According to PET-OMat-S (machine-learned potential), manganese iron telluride (Mn₂FeTe₃) [R32] has a GH of 24.90 GPa, a VRH Young's modulus of 59.46 GPa, a stiffness matrix element C11 of 68.52 GPa, a stiffness matrix element C12 of 24.43 GPa, a stiffness matrix element C13 of 15.82 GPa and a stiffness matrix element C33 of 48.65 GPa.
In the lab, unstrained SnO2 (P42/mnm) shows a Young's modulus of 236 GPa (298 K), a C11 of 261.7 GPa (single crystal), a C12 of 177.2 GPa (single crystal) and a C13 of 156 GPa (single crystal, ultrasonic pulse superposition). In the lab, unstrained SnO2 (rutile, P42/mnm) shows a shear modulus of 101.67 GPa (298 K, Hill average from single-crystal constants, ultrasonic pulse). According to DFT-PBEsol, rutile SnO₂ (-2% biaxial strain in the (001) plane) has a GH of 88.76 GPa, a VRH Young's modulus of 234.5 GPa, a stiffness matrix element C11 of 256.6 GPa, a stiffness matrix element C12 of 199.7 GPa and a stiffness matrix element C13 of 166.9 GPa.
At the PET-MAD-S 1.6 (machine-learned potential) level, ruthenium tungsten nitride (RuWN) [P4/nmm] shows a GH of 119.8 GPa, a VRH Young's modulus of 321.4 GPa, a stiffness matrix element C11 of 642.6 GPa, a stiffness matrix element C12 of 238.1 GPa, a stiffness matrix element C13 of 221.1 GPa and a stiffness matrix element C33 of 440.5 GPa.
At the PET-OMAD-S (machine-learned potential) level, ordered Ta₀.₅Nb₀.₅C [P3̄m1] shows a GH of 163.2 GPa, a VRH Young's modulus of 411.5 GPa, a stiffness matrix element C11 of 468.7 GPa, a stiffness matrix element C12 of 117.3 GPa, a stiffness matrix element C13 of 213.4 GPa and a stiffness matrix element C33 of 613.3 GPa.
According to PET-OMAD-S (machine-learned potential), ordered Rb₀.₇₅K₀.₂₅F [Pm3̄m] has a GH of 15.06 GPa, a VRH Young's modulus of 38.68 GPa, a highest Γ-point phonon frequency of the simulation cell of 191.0 1/cm, a ΔE_mix vs. Fm3̄m KF and Fm3̄m RbF of 8.681 meV/atom, a Hill-averaged Poisson ratio of 0.284 and a polycrystalline longitudinal sound velocity of 3.722 km s⁻¹.
At the DFT-PBE level, antifluorite Li₂Se shows a GH of 26.38 GPa, a VRH Young's modulus of 62.78 GPa, a stiffness matrix element C11 of 66.56 GPa, a stiffness matrix element C12 of 17.29 GPa and a stiffness matrix element C44 of 27.62 GPa.
According to rev-vdW-DF2, AlBN2 [Cm] (+1% biaxial strain in the (001) plane) has a GH of 95.95 GPa, a VRH Young's modulus of 248.3 GPa, a strain energy per atom of 2.791 meV/atom, an average in-plane stress (tensile positive) of 4.948 GPa and a Hill-averaged Poisson ratio of 0.294.
At the DFT-PBEsol level, elpasolite Cs2NaYBr6 [Fm-3m] shows a GH of 9.25 GPa, a VRH Young's modulus of 23.60 GPa, a stiffness matrix element C11 of 36.75 GPa, a stiffness matrix element C12 of 8.01 GPa and a stiffness matrix element C44 of 6.83 GPa.
According to DFT (LDA), cesium silver oxide (Cs₃AgO) [P6₃/mmc] has a GH of 5.29 GPa, a VRH Young's modulus of 14.03 GPa, a stiffness matrix element C11 of 25.49 GPa, a stiffness matrix element C12 of 8.87 GPa and a stiffness matrix element C13 of 4.31 GPa.
At the PET-OMat-S (machine-learned potential) level, B₂NP [P3m1] shows a GH of 179.5 GPa, a VRH Young's modulus of 418.9 GPa, a stiffness matrix element C11 of 425.4 GPa, a stiffness matrix element C12 of 76.31 GPa, a stiffness matrix element C13 of 75.65 GPa and a stiffness matrix element C33 of 602.1 GPa.
In the lab, AlNi (Pm-3m) shows a Poisson's ratio of 0.31 (single crystal, aggregate average of measured single-crystal constants). In the lab, AlNi (B2, Pm-3m) at ambient pressure shows a shear modulus of 71.5 GPa (298 K) and a C12 of 143 GPa (single crystal, 298 K). In the lab, AlNi (Pm-3m) at ambient pressure shows a Young's modulus of 184 GPa (293 K), a C11 of 199 GPa and a C44 of 116.8 GPa (single crystal). At the PET-OMAD-S (machine-learned potential) level, B2 AlNi [Pm3̄m] (at 2.5 GPa) shows a GH of 65.26 GPa, a VRH Young's modulus of 173.2 GPa, a stiffness matrix element C11 of 201.2 GPa, a stiffness matrix element C12 of 149.9 GPa, a stiffness matrix element C44 of 119.7 GPa and a Hill-averaged Poisson ratio of 0.327.
According to PET-OMAD-S (machine-learned potential), hexagonal La2O3 [P-3m1] (remark: doubtful: it relaxed to a cell whose proportions differ from the given one's by over 8%) has a GH of 94.08 GPa, a VRH Young's modulus of 233.0 GPa, a stiffness matrix element C11 of 346.3 GPa, a stiffness matrix element C12 of 69.09 GPa, a stiffness matrix element C13 of 91.69 GPa and a stiffness matrix element C33 of 184.6 GPa.